Computed values

In experiments on unstrained CuSbS2 (Pnma), the volume is 20.70 Å³/atom (diffraction).
Task: estimate the r²SCAN result for chalcostibite CuSbS2 (Pnma) (-0.5% uniaxial strain along [001]).
Answer: average volume per atom 20.9 Å³/atom

Task: estimate the r²SCAN result for P3Sc4Se (Cmmm).
Answer: real part of the dielectric constant at a wavelength of 633 nm 8.5 and ε″(633 nm) 8.4

Q: What does r²SCAN give for the Ti-Pd-Al compound TiPdAl5 (P4/mmm)?
A: The shortest Pd–Al bond length is 2.52 Å, the minimum Al–Al interatomic distance is 2.79 Å and the shortest Ti–Al bond length is 2.79 Å.

Q: What does r²SCAN give for Ta2NbN3 (P-6) (+1.5% biaxial strain in the (0001) plane)?
A: The average volume per atom is 11.7 Å³/atom.

Task: estimate the r²SCAN result for ZrMo2O8 (C2/c).
Answer: average phonon frequency of the Zr atoms 216 cm⁻¹, average phonon frequency of the Mo atoms 287 cm⁻¹ and average phonon frequency of the O atoms 456 cm⁻¹

Task: estimate the r²SCAN result for the potassium calcium technetium nitride KCa2TcN4 (Pmn21).
Answer: electron effective mass mn* (density of states) 6.3 mₑ, effective DOS Nc (T = 300 K) 4e+20 cm^-3, energy difference between the first and second conduction bands 0.00 eV, hole effective mass mh* 9.0 mₑ, valence band DOS mass 8.6 mₑ and effective density of states in the valence band at 300 K 6.4e+20 cm^-3

Task: estimate the HSE06 + spin-orbit coupling result for electrons in Sr4SnS5 (I4).
Answer: Seebeck coefficient S at T = 900 K and doping concentration 1e+18 cm⁻³ -699 μV K⁻¹, Seebeck coefficient S at T = 900 K and doping concentration 1e+19 cm⁻³ -501 μV K⁻¹, Seebeck coefficient S at T = 900 K and doping concentration 1e+20 cm⁻³ -308 μV K⁻¹ and Seebeck coefficient S at T = 900 K and doping concentration 1e+21 cm⁻³ -127 μV K⁻¹

Q: What does PBEsol give for GeNi3Pt3Si2 (I-4m2) (at 8 GPa)?
A: The DOS within ~0.2 eV of EF is 0.313 states/eV per atom.

Q: What does MS-PBEl give for the Pd-Au-Ni-Sn compound PdAuNiSn2 (P3m1) (+1% biaxial strain in the (10-10) plane, other dimensions held)?
A: The DOS within ~0.2 eV of EF is 0.406 states/eV per atom.

Task: estimate the r²SCAN result for FeSbSe (Pmn21).
Answer: shortest Fe–Se bond length 2.43 Å and shortest Fe–Sb bond length 2.51 Å

Q: What does r²SCAN give for the Mn-Au-Ga compound MnAu6Ga2 (C2/c)?
A: The Mn local moment is 4.25 μB.

Task: estimate the DD-RSH-CAM result for an antimony atom occupying a germanium lattice site (Sb(Ge)) in chalcopyrite zinc germanium diphosphide (I-42d).
Answer: (1+/0) defect level above the top of the valence band 1.65 eV, (1+/0) defect level below the bottom of the conduction band 0.26 eV, (0/1-) defect level above the top of the valence band 1.80 eV and (0/1-) defect level below the bottom of the conduction band 0.11 eV

Task: estimate the r²SCAN result for the calcium cadmium oxide Ca2CdO3 (Cmcm).
Answer: average volume per atom 16.0 Å³/atom

Q: What does r2SCAN+rVV10 give for GeTaTe4 (Cmc21)?
A: The germanium 4s density of states at the Fermi energy per eV per germanium atom is 0.066, the germanium 4p density of states at the Fermi energy per eV per germanium atom is 0.20, the tantalum 5d density of states at the Fermi energy per eV per tantalum atom is 0.59, the tellurium 5s density of states at the Fermi energy per eV per tellurium atom is 0.023 and the tellurium 5p density of states at the Fermi energy per eV per tellurium atom is 0.47.

Task: estimate the r2SCAN+rVV10 result for the barium gold gallium germanide BaAu2GaGe (F222).
Answer: average volume per atom 22.7 Å³/atom

Task: estimate the r²SCAN result for the Pd-Au-Zn compound Pd7Au3Zn2 (Fmmm).
Answer: real part of the dielectric constant at a wavelength of 633 nm -7.7 and ε″(633 nm) 17

Q: What does HSE06 give for KO6SrTbW (F-43m) (remark: 4f levels left out)?
A: The computed band gap Eg is 3.95 eV.

Task: estimate the PBEsol result for indium orthotantalate (Pnc2).
Answer: relative energy vs. P2/c ordering 29.15 meV per atom

Q: What does r²SCAN give for the hafnium titanium oxide HfTi2O6 (C2/m)?
A: The B/G is 2.24, the longitudinal speed of sound is 6.83 km/s, the transverse sound velocity is 3.61 km/s, the average sound velocity is 4.04 km/s, the θD is 533 K and the κL,min is 1.5 W/mK.

Q: What does r2SCAN+rVV10 give for the bismuth indium selenide BiIn2Se4 (I4/m)?
A: The convex hull distance ΔE_hull is 82 meV per atom, the cohesive energy is 3.18 eV per atom, the mass per unit volume is 6.03 g/cm3 and the ΔHf (incl. SOC) is -0.494 eV per atom.

Q: What does r2SCAN+rVV10 with HSE06 band edges give for orthorhombic LaAsTe(100) grown on rhombohedral AlF3(10-11)?
A: The VBM of LaAsTe relative to AlF3 is 9.08 eV and the CBM of LaAsTe relative to AlF3 is -1.21 eV.

Task: estimate the r2SCAN+rVV10 result for SeSr2Te (R-3m).
Answer: band gap pressure coefficient -62.9 meV/GPa, computed band-gap deformation potential dE_g/d ln V 2.59 eV, computed aV (lowest direct gap) 1.87 eV and bulk modulus of elasticity 41.1 GPa

Task: estimate the r²SCAN result for the europium osmium phosphide EuOs2P2 (I4/mmm).
Answer: bulk elastic modulus 94 GPa

Q: What does r²SCAN give for the Ho-Al compound HoAl2 (Fd-3m)?
A: The plasma energy is 3.75 eV, the Fermi velocity vF (rms) is 3.99 ×10⁵ m/s and the product of electrical resistivity ρ and carrier mean free path λ is 16.4 ×10⁻¹⁶ Ω m².

Q: What does r²SCAN give for triiron aluminide (I4/mmm)?
A: The average volume per atom is 12.2 Å³/atom.

Q: What does r2SCAN with HSE06 band edges give for an oxygen-site vacancy (V(O)) in rubidium molybdenyl iodate (Pna21) (site 4a at 0.06 0.52 0.97, in equilibrium with the phases into which the crystal would decompose) (remark: further charges may be stable)?
A: The defect formation energy with EF halfway between the VBM and CBM is 1.14 eV.

Task: estimate the LDA result for the Mo-Ir compound Mo8Ir (I4/mmm).
Answer: DOS within ~0.2 eV of EF 1.023 states/eV per atom

Task: estimate the r²SCAN result for Sm5Ir2O12 (C2/m).
Answer: conduction-band effective mass at 2° from the a axis 20 mₑ and me*[010] 47 mₑ

Task: estimate the r2SCAN with HSE06 band edges result for a germanium-site vacancy (V(Ge)) in Ca2Ge3O8 (C2/m) (site 4h at 0 0.26 0.5).
Answer: (3-/4-) defect level above the top of the valence band 3.37 eV and (3-/4-) defect level below the bottom of the conduction band 1.69 eV

Task: estimate the r²SCAN result for FO2RbSe (P21/m).
Answer: average Bader volume per Rb atom 26.8 Å³, average Bader volume per Se atom 16.3 Å³, average Bader volume per O atom 18.9 Å³ and average Bader volume per F atom 17.2 Å³

Q: What does HSE06 give for CuSb (P21/m) (at 4 GPa)?
A: The computed band gap Eg is 0.00 eV.

Task: estimate the r2SCAN shifted to the HSE06 gap result for AlO7SbSr3 (I4mm).
Answer: long-wavelength limit of the optical refractive index n∞ 1.86, electronic contribution to the dielectric constant 3.44, index of refraction n for 589 nm light 1.89, static electronic birefringence 0.044, birefringence at 589 nm 0.051 and Abbe coefficient 38